{"formula": "cubic Rb₂ZrBr₆", "sg": "No. 225", "xc": "G0W0 with the Bethe-Salpeter equation (from r²SCAN)", "computed optical energy gap from BSE on top of G0W0 [eV]": 3.79, "lowest direct exciton energy (G0W0+BSE) [eV]": 3.79, "computed exciton binding energy included in the optical gap [eV]": 1.30}
{"formula": "orthorhombic Sb₂WO₆", "sg": "No. 41", "xc": "HSE06@PBE", "computed E_gap [eV]": 2.2, "expt.": "Sb2WO6 (P-1): band gap = 2.42 eV (nanostructure, UV-vis absorption edge of a suspension)"}
{"formula": "wurtzite ZnS", "sg": "P63mc", "case": "at 4 GPa", "xc": "GW (G0W0 from PBEsol)", "computed minimum vertical band gap [eV]": 3.639, "expt.": "ZnS (2H, P63mc) at ambient pressure: band gap = 3.91 eV (2 K, gap at Gamma)"}
{"formula": "monoclinic NpAu₂Cd₂", "sg": "No. 12", "xc": "r2SCAN", "mean atomic volume [Å3/atom]": 22}
{"formula": "hexagonal CdHSeF", "sg": "No. 184", "xc": "the Wannier-Mott model (on r²SCAN's masses and permittivity)", "effective Bohr radius of the Mott-Wannier exciton [angstrom]": 26.7, "Wannier-Mott exciton binding energy [eV]": 0.050}
{"formula": "tetragonal SrZnAsF", "sg": "No. 129", "case": "temperature: 300", "xc": "Boltzmann equation in PET-MAD, on a structure that the potential relaxed and DFT didn't", "relative weight of the Wigner coherence term in κ_lat at 300 K (BTE with an ML interatomic potential) [%]": 4, "relative contribution of four-phonon processes to the scattering of heat-carrying modes at 300 K, from the Boltzmann transport equation with a machine-learned potential [%]": 7, "thermal-conductivity-weighted median phonon mean free path at 300 K from the BTE with a machine-learning interatomic potential [nm]": 19.4}
{"formula": "wurtzite cadmium telluride", "sg": "No. 186", "xc": "LDA", "mean atomic volume [Å3/atom]": 34, "expt.": "CdTe (F-43m): volume = 34.01 Å³/atom (diffraction)"}
{"formula": "SrTe2O6", "sg": "Ima2", "xc": "r2SCAN", "volumetric mass density [g/cm3]": 4.65, "atomization energy per atom [eV/atom]": 4.18}
{"formula": "V3O4", "sg": "Fdd2", "xc": "r²SCAN+U", "current spin polarization along the optimal direction [%]": 5, "maximum altermagnetic splitting ΔE_max [eV]": 0.15, "average altermagnetic spin splitting [eV]": 0.025, "energy gain of the most stable altermagnetic configuration over the lowest non-altermagnetic one [meV per magnetic atom]": 29.5}
{"formula": "WRe", "sg": "Pm-3m", "xc": "r2SCAN", "mean atomic volume [Å3/atom]": 15}
{"formula": "tetragonal MgIn₂", "sg": "No. 139", "case": "temperature: 300", "xc": "PET-OMAD, anharmonic (SCPH) (on a structure that the potential relaxed and DFT didn't)", "lowest static phonon frequency in the supercell at 300 K (SCPH, machine-learned potential) [cm^-1]": 16, "static frequency of the softest cell-doubling mode at 300 K (SCPH, machine-learned potential) [cm^-1]": 16, "SCPH anharmonicity score at 300 K computed with a machine-learned interatomic potential": 0.39, "MLIP-based SCPH lattice vibrational free energy at 300 K [meV per atom]": -68.3, "dynamical stabilization temperature (SCPH, machine-learned potential) [K]": 0.0}
{"formula": "orthorhombic CaZnAl", "sg": "No. 74", "xc": "r2SCAN", "heat of formation [eV/atom]": -0.3}
{"formula": "orthorhombic CsBeCl₃", "sg": "No. 38", "xc": "HSE06", "computed E_g^dir [eV]": 6.56}
{"formula": "CuNiF6", "sg": "P-1", "xc": "r2SCAN", "volumetric mass density [g/cm3]": 4.53, "atomization energy per atom [eV/atom]": 3.52, "Fermi-level density of states [per eV per atom]": 0.26}
{"formula": "CdCl2-type NiCl2", "sg": "R-3m", "xc": "r2SCAN", "heat of formation [eV/atom]": -1.1, "expt.": "formation enthalpy = -305 kJ/mol (trigonal, 298 K)"}
{"formula": "rutile tin dioxide", "case": "+0.5% uniaxial strain along [001]", "xc": "PET-MAD-S 1.6 (machine-learned potential)", "lowest optical-branch frequency at the BZ center (negative for an imaginary mode) [cm^-1]": 118.4, "Tr(κ_L)/3 at 300 K [W/(m·K)]": 42.60, "κ_ph(300 K) perpendicular to the c axis [W/(m·K)]": 35.91, "lattice thermal conductivity κ_L along c at 300 K [W/(m·K)]": 55.99, "κ_l,avg (300 K, no isotope scattering) [W/(m·K)]": 45.09, "expt.": "unstrained SnO2 (P42/mnm): thermal conductivity = 0.295 W/(cm K) (ceramic, 314.6 K, 98 wt% SnO2, bulk density 6.62 g/cm3); unstrained SnO2 (rutile, P42/mnm): thermal conductivity = 55 W/(m K) (in the basal plane); unstrained SnO2 (tetragonal, P42/mnm): thermal conductivity = 51.4 W/(m K) (single crystal, along c, 298 K, laser flash)"}
{"formula": "AgNbO3", "sg": "Ima2", "xc": "HSE06", "computed E_gap [eV]": 3.3, "expt.": "AgNbO3 (phase not stated): band gap = 2.9 eV"}
{"formula": "rhombohedral Sc₂CCl₂", "sg": "No. 166", "xc": "vdW-DF3-opt2", "computed E_gap [eV]": 0.8}
{"formula": "orthorhombic TiMo₃", "sg": "No. 65", "xc": "r2SCAN", "bulk modulus K [GPa]": 225}
{"formula": "CaVGe", "sg": "P4/nmm", "xc": "a learned potential, which relaxed it where DFT didn't", "volume of the structure optimised with an ML potential alone [Å3/atom]": 20.56, "formation energy (MLIP relaxation, no DFT) [eV/atom]": -0.403, "MLIP E_hull (MLIP-relaxed structure) [meV per atom]": 129}
{"formula": "NaTlCl4", "sg": "I-42m", "xc": "r²SCAN+rVV10", "mean atomic volume [Å3/atom]": 28}
{"formula": "rock-salt magnesium sulfide", "xc": "revPBE+D3(BJ)", "computed minimum vertical band gap [eV]": 4.265}
{"formula": "K3Ag3Sb2", "sg": "I-43m", "xc": "r2SCAN", "magnetic moment [μB per atom]": 0.0}
{"formula": "rhombohedral Ag₂TaSbO₆(101̄4)", "sg": "No. 148", "xc": "r²SCAN+rVV10", "surface energy γ [J/m^2]": 1.4}